Computed values

Formula	Symmetry	Case	experiment	Method	Remark	Result
rhombohedral BaTiO3	R3m	-	BaTiO3 (tetragonal, P4mm): smallest direct gap = 3.05 eV (single crystal, 298 K, from k^2 extrapolation, optical absorption edge)	GW (G0W0 from PBE)	-	calculated lowest direct bandgap 4.063 eV
cuprite (red copper oxide)	-	F substituting for O (F_O), 1 in 8	-	GGA-PBEsol	doubtful	relative change in volume per atom 2.778 %
AuSe2Cl	Cmcm, no. 63	-	-	r2SCAN+rVV10	-	formation energy -0.25 eV/atom
Pd4Ag2P	P4/mmm	-	-	GGA-PBEsol	-	electron-phonon resistivity at 300 K 9.8 μΩ·cm
hafnium pentatelluride (HfTe5)	Cmcm, no. 63	free-standing 2D crystal, 2 layers	-	MACE-MPA-0+D3(BJ) (machine-learned potential)	-	cleaving energy 0.44 J m⁻²
delafossite CuRhO2	R-3m, no. 166	-	volume = 11.71 Å³/atom (diffraction)	HSE	-	cell volume per atom 11.7 Å³ per atom
Al4PN3	R3m, no. 160	-	-	GGA-PBEsol	-	elastic Debye temperature θD 671.1 K
Sr2Mn3P3F	P4/nmm	transition: Néel	-	r2SCAN+rVV10 fit to orders, Monte Carlo	-	Néel temperature from energy mapping 861 K